a hybrid's calculation of manganese's light (HSE06 ΔSCF on r²SCAN+U's structure, scaled to measurement) run on PbMgI4 (P2/m) finished: emission energy E_em of Mn²⁺ = 1.86 eV